Computed values

| Compound | Symmetry | Case | Method | Result | observed |
|---|---|---|---|---|---|
| BiLi2Na | Fm-3m | - | PET-MAD, by thermodynamic integration | melting point predicted by a universal machine-learning interatomic potential 885 K; heat of fusion by a universal potential 37.2 kJ/mol; ΔV_fus/V from a universal MLIP 13.5 % | - |
| SnNi4Hf4Ge3 | P-43m | - | PBEsol | coefficient of linear expansion at 300 K averaged over the three principal axes 7.789 ppm/K; mode-averaged Grüneisen parameter at T = 300 K 1.543; Cp at 300 K 283.2 J/(mol K); absolute entropy at 298.15 K 374.2 J/(mol K) | - |
| ZnIrCaH6 | F-43m | element: H | PET-MAD, harmonic (on a structure that the potential relaxed and DFT didn't) | ω_upper/ω_lower of the lowest phonon gap (MLIP, 1 if none) 1.76; EZP (ML potential) 146.1 meV/atom; vibrational contribution to the entropy at T = 298 K (ML potential) 157.5 J/(mol K); MLIP harmonic CV(298 K) 114.3 J/(mol K); H phonon band center (MLIP) 1116 cm⁻¹ | - |
| Li7Si2 | P-3m1 | - | PBEsol, harmonic | upper bound over lower bound of the lowest phononic bandgap from DFT-PBEsol (taken as 1 without a gap) 1; ZPE (PBEsol) 53.8 meV/atom; harmonic lattice entropy at 298 K from PBEsol phonons 189.0 J/(mol K) | - |
| Co4ScZrSi4 | Cmmm | - | PET-OMAD-S (machine-learned potential) | coefficient of linear expansion at 300 K averaged over the three principal axes 8.056 ppm/K; mode-averaged Grüneisen parameter at T = 300 K 1.565; Cp at 300 K 214.1 J/(mol K); absolute entropy at 298.15 K 219.4 J/(mol K) | - |
| LaPd2Ga2 | P4/nmm | - | PBEsol, quasi-harmonic to first order, at constant pressure | isobaric heat capacity Cp at 300 K (PBEsol) 125.5 J/(mol K) | - |
| Zn4Li4As3P | P-43m | - | PET-OMAD-S (machine-learned potential) | coefficient of linear expansion at 300 K averaged over the three principal axes 16.27 ppm/K; mode-averaged Grüneisen parameter at T = 300 K 1.311; Cp at 300 K 274.6 J/(mol K); absolute entropy at 298.15 K 344.6 J/(mol K) | - |
| SnRe3As6 | I4/mmm | element: Sn | PBEsol, harmonic | upper bound over lower bound of the lowest phononic bandgap from DFT-PBEsol (taken as 1 without a gap) 1; ZPE (PBEsol) 34.6 meV/atom; harmonic lattice entropy at 298 K from PBEsol phonons 300 J/(mol K); average Sn vibrational frequency (PBEsol) 155 cm⁻¹; mean force constant of Sn (PBEsol) 192 N/m; DFT-PBEsol per-axis ⟨u²⟩^(1/2) of Sn at T = 0 K 0.0325 angstrom | - |
| Heusler AlAu2Sc | - | - | PBEsol | wavenumber of the lowest-lying optical phonon at the Brillouin zone centre (negative if imaginary) 68.81 cm⁻¹; coefficient of linear expansion at 300 K averaged over the three principal axes 15.08 ppm/K; mode-averaged Grüneisen parameter at T = 300 K 2.566; Cp at 300 K 99.64 J/(mol K); absolute entropy at 298.15 K 173.92 J/(mol K) | - |
| AgNaCl2 | P4/mmm | - | LDA | coefficient of linear expansion at 300 K averaged over the three principal axes 26.53 ppm/K; mode-averaged Grüneisen parameter at T = 300 K 1.992; Cp at 300 K 100.28 J/(mol K); absolute entropy at 298.15 K 158.48 J/(mol K) | - |
| AgPd2Mg3Sc3 | P-62m | - | a learned potential, harmonic, at constant volume, on a structure that the potential relaxed and DFT didn't | MLIP harmonic CV(298 K) 211.5 J/(mol K) | - |
| Ir2TiLi | Fm-3m | - | PBEsol, harmonic | upper bound over lower bound of the lowest phononic bandgap from DFT-PBEsol (taken as 1 without a gap) 1.58; ZPE (PBEsol) 44.7 meV/atom; harmonic lattice entropy at 298 K from PBEsol phonons 111.6 J/(mol K); PBEsol harmonic phonon heat capacity CV at 298 K 86.8 J/(mol K) | - |
| cubic ZnS | - | - | PBEsol | coefficient of linear expansion at 300 K averaged over the three principal axes 6.424 ppm/K; mode-averaged Grüneisen parameter at T = 300 K 0.782; Cp at 300 K 45.18 J/(mol K); absolute entropy at 298.15 K 58.80 J/(mol K) | linear thermal expansion coefficient = 6.6 10⁻⁶/K (zinc blende, 298 K), Grüneisen parameter = -0.14 (zincblende, low-temperature limit, from thermal expansion), heat capacity = 45.8 J/(mol K) (cubic, 300 K), standard entropy = 57.7 J/(mol K) (cubic, 298 K) |
| AlB2-type ScB2 | P6/mmm | at 5 GPa | PBEsol | absolute entropy at 298.15 K 31.98 J/(mol K) | - |
| U2La2O9 | P-3m1 | - | r2SCAN, harmonic | high-to-low edge ratio of the lowest-lying vibrational band gap at the r2SCAN level (1 if no gap opens) 1; vibrational zero-point energy at the r²SCAN level 57.0 meV/atom; S_vib(298 K, r2SCAN) 290 J/(mol K); CV(298 K) from r2SCAN harmonic phonons 264 J/(mol K) | - |
| half-Heusler PtYSb | - | - | PET-OMAD-S (machine-learned potential) | coefficient of linear expansion at 300 K averaged over the three principal axes 9.222 ppm/K; mode-averaged Grüneisen parameter at T = 300 K 1.704; Cp at 300 K 73.17 J/(mol K); absolute entropy at 298.15 K 116.40 J/(mol K) | - |
| VO | P63/mmc | - | harmonic phonons (r2SCAN, with PBE+U's Born charges) | CV(298 K) from r2SCAN harmonic phonons 38.6 J/(mol K) | VO (Fm-3m): heat capacity = 45.5 J/(mol K) (298.15 K) |
| KF | Fm-3m | - | PET-OMAD-S (machine-learned potential) | coefficient of linear expansion at 300 K averaged over the three principal axes 38.13 ppm/K; mode-averaged Grüneisen parameter at T = 300 K 1.712; Cp at 300 K 50.18 J/(mol K); absolute entropy at 298.15 K 68.24 J/(mol K) | linear thermal expansion coefficient = 31.4 10⁻⁶/K (cubic), Grüneisen parameter = 1.45 (298.15 K, thermodynamic), heat capacity = 48.98 J/(mol K) (298.15 K), standard entropy = 66.57 J/(mol K) (298 K) |
| HgK4P2 | R-3m | - | PET-OMAD-S (machine-learned potential) | wavenumber of the lowest-lying optical phonon at the Brillouin zone centre (negative if imaginary) 48.93 cm⁻¹; coefficient of linear expansion at 300 K averaged over the three principal axes 30.77 ppm/K; linear thermal expansivity normal to the c-axis at 300 K 41.97 ppm/K; αc at 300 K 8.386 ppm/K; mode-averaged Grüneisen parameter at T = 300 K 1.383; Cp at 300 K 174.86 J/(mol K) | - |
| In2AlP3 | I-4m2 | - | PBEsol | wavenumber of the lowest-lying optical phonon at the Brillouin zone centre (negative if imaginary) 62.76 cm⁻¹; coefficient of linear expansion at 300 K averaged over the three principal axes 3.941 ppm/K; mode-averaged Grüneisen parameter at T = 300 K 0.557; Cp at 300 K 132.30 J/(mol K); absolute entropy at 298.15 K 171.48 J/(mol K) | - |
| SrGaGeH | P3m1 | - | PBEsol | coefficient of linear expansion at 300 K averaged over the three principal axes 14.59 ppm/K; mode-averaged Grüneisen parameter at T = 300 K 1.227; Cp at 300 K 78.64 J/(mol K); absolute entropy at 298.15 K 114.56 J/(mol K) | - |
| Gd4K6O9 | P2/m | - | a learned potential, harmonic, on a structure that the potential relaxed and DFT didn't | ω_upper/ω_lower of the lowest phonon gap (MLIP, 1 if none) 1; EZP (ML potential) 43.3 meV/atom; vibrational contribution to the entropy at T = 298 K (ML potential) 524 J/(mol K) | - |
| Nb3HfC4 | Pm-3m | - | PBEsol | coefficient of linear expansion at 300 K averaged over the three principal axes 5.412 ppm/K; mode-averaged Grüneisen parameter at T = 300 K 1.818; Cp at 300 K 149.52 J/(mol K); absolute entropy at 298.15 K 139.36 J/(mol K) | - |
| fluorite-type SrCl2 | Fm-3m | - | PBEsol | wavenumber of the lowest-lying optical phonon at the Brillouin zone centre (negative if imaginary) 140.8 cm⁻¹; coefficient of linear expansion at 300 K averaged over the three principal axes 23.24 ppm/K; mode-averaged Grüneisen parameter at T = 300 K 1.835; Cp at 300 K 74.76 J/(mol K); absolute entropy at 298.15 K 114.21 J/(mol K) | linear thermal expansion coefficient = 20.8 10⁻⁶/K (273 K, constant term of fitted polynomial, slightly extrapolated to 0 °C, X-ray diffraction), heat capacity = 18.07 cal/(mol K) (α, 298 K), standard entropy = 114.9 J/(mol K) (298 K) |